1. half-Heusler ThRhSb: r²SCAN+rVV10, harmonic root-mean-square displacement of Sb along one axis at 298 K by r2SCAN with dispersion forces 0.0744 Å
2. SnNb2CCl2 (space group P-3m1, trigonal), wavelength: 633, thickness: 10: PBEsol chroma C* 5, share of sunlight that a flat surface absorbs 36 %, share of daylight that a film 10 nm thick passes 41 %, width of the hyperbolic range of photon energy 1.05 eV
3. antifluorite Li2S (space group Fm-3m): SCAN lowest optical phonon at the zone centre (negative if imaginary) 320.3 cm⁻¹
4. BaMgSn (space group P4/nmm, tetragonal): PBEsol resistivity at 300 K of a square wire 8 nm wide 152.2 μΩ cm
5. PdCl2 (space group P2_1/c, monoclinic): PBE net magnetic moment 0.00 μB per atom
6. monoclinic NbO(PO4) (space group P2_1/c, monoclinic): r2SCAN formation energy -2.69 eV per atom
7. SnGeSe4, 2D form: PBEsol (remark: doubtful: the gap is so narrow that the bands may be inverted) mean electron effective mass 0.35 electron masses
8. CeCo3B2 (space group P6/mmm, hexagonal), no spin: r2SCAN volume 10.8 Å³ per atom [measured: CeCo3B2 (P6/mmm): volume = 11.23 Å³/atom (diffraction)]
9. Ta2WN3 (space group P-6): PBEsol lowest optical phonon at the zone centre (negative if imaginary) 138.2 cm⁻¹, resistivity from phonons at 300 K (in the basal plane) 33.19 μΩ cm, resistivity from phonons at 300 K (along c) 45.55 μΩ cm, electron-phonon coupling constant λ 0.675, electrons' mean free path at 300 K 4.081 nm
10. Na3Tb(BO3)2 (space group P2_12_12_1, orthorhombic): r2SCAN volume 12.3 Å³ per atom
11. SrMg2Bi2 (space group P-3m1, trigonal): r²SCAN+rVV10 highest vibration at Γ, without the longitudinal shift 235 cm⁻¹, scattering efficiency of the strongest Raman line above 50 cm⁻¹ 1607.9 10⁻⁹ per cm and steradian, scattering efficiency of all the Raman lines above 50 cm⁻¹, longitudinal ones aside 4020.0 10⁻⁹ per cm and steradian, share of the strongest Raman line in the spectrum's area 40 %
12. Ba5Ta4S15 (space group C2/m, monoclinic): r²SCAN+rVV10 volume 24.3 Å³ per atom
13. KSiO(OH)3 (space group R3, rhombohedral): r²SCAN+rVV10 density 2.18 g/cm³, cohesive energy 4.58 eV/atom
14. GaPO4 (space group C2, monoclinic), gap: HSE06, wavelength: 589, thickness: 500: r2SCAN theoretical Kane energy of the transition across the least direct gap 0.01 eV
15. LiMg3Pt2 (space group Pn-3m): r²SCAN+rVV10 width of the hyperbolic range of photon energy 0.00 eV, chroma C* 6, lightness L* 84, redness a* 4, yellowness b* 5, least plasma energy over polarisations 4.47 eV
16. RaSiI6 (space group C2/c, monoclinic): r²SCAN+rVV10 density 5.64 g/cm³, energy above competing phases 162 meV/atom, cohesive energy 2.76 eV/atom
17. BaV2O6 (space group C222, orthorhombic): r2SCAN density 3.92 g/cm³, energy above competing phases -14 meV/atom, cohesive energy 6.00 eV/atom
18. FeI2 (space group P-3m1): r²SCAN+rVV10 density 5.44 g/cm³, energy above competing phases 40 meV/atom, cohesive energy 2.92 eV/atom [measured: density = 5315 kg/m³ (hexagonal, 298 K), cohesive energy = 2.47 eV per atom (heats of formation)]
19. Rb5Na3Te4 (space group Pm): r²SCAN+rVV10 formation energy -1.19 eV per atom
20. Na8Te3F2 (space group I-4m2): r2SCAN volume 22.8 Å³ per atom
21. Na6(C2)(CN2)2 (space group C2/m, monoclinic): HSE06 theoretical band gap 4.59 eV
22. KLi2AuO2 (space group Pnnm, orthorhombic): r2SCAN theoretical least direct gap 2.90 eV
23. Cs2AgLuCl6 (space group Fm-3m): HSE06 theoretical least direct gap 5.79 eV
24. HfSiS4 (space group I4_1/amd, tetragonal): PBEsol elastic constant C13 63.89 GPa, elastic constant C33 242.3 GPa, elastic constant C44 50.21 GPa, Poisson's ratio (Hill average) 0.292, longitudinal speed of sound in a polycrystal 5.866 km/s, transverse speed of sound in a polycrystal 3.181 km/s
25. LiRhAl2 (space group Fm-3m, cubic), on the lattice of LiRhGa2: LDA theoretical band gap 0.00 eV
26. SnGeSi18 (space group Cm, monoclinic): PBEsol volume 20.8 Å³ per atom
27. MnPdSb (space group P4/nmm, tetragonal): r2SCAN formation energy -0.40 eV per atom
28. PtTa2Se6 (space group C2/m, monoclinic): r²SCAN+D4 volume 22.6 Å³ per atom
29. SrGaTaO5 (space group C2/c, monoclinic): r2SCAN net magnetic moment 0.00 μB per atom
30. KBaGdWO6 (space group F-43m, cubic): r²SCAN+rVV10 formation energy -3.00 eV per atom
31. SbAuPdSn (space group P3m1, trigonal): PBEsol elastic constant C13 74.47 GPa, elastic constant C33 184.8 GPa, elastic constant C44 33.90 GPa, Drude plasma energy (mean over directions) 6.454 eV, Drude plasma energy (in the basal plane) 6.876 eV, Drude plasma energy (along c) 5.515 eV
32. AlBNP (space group P3m1, trigonal), +0.8% biaxial strain in the (0001) plane: PBEsol (remark: without LO-TO splitting) highest zone-center phonon frequency 847 cm⁻¹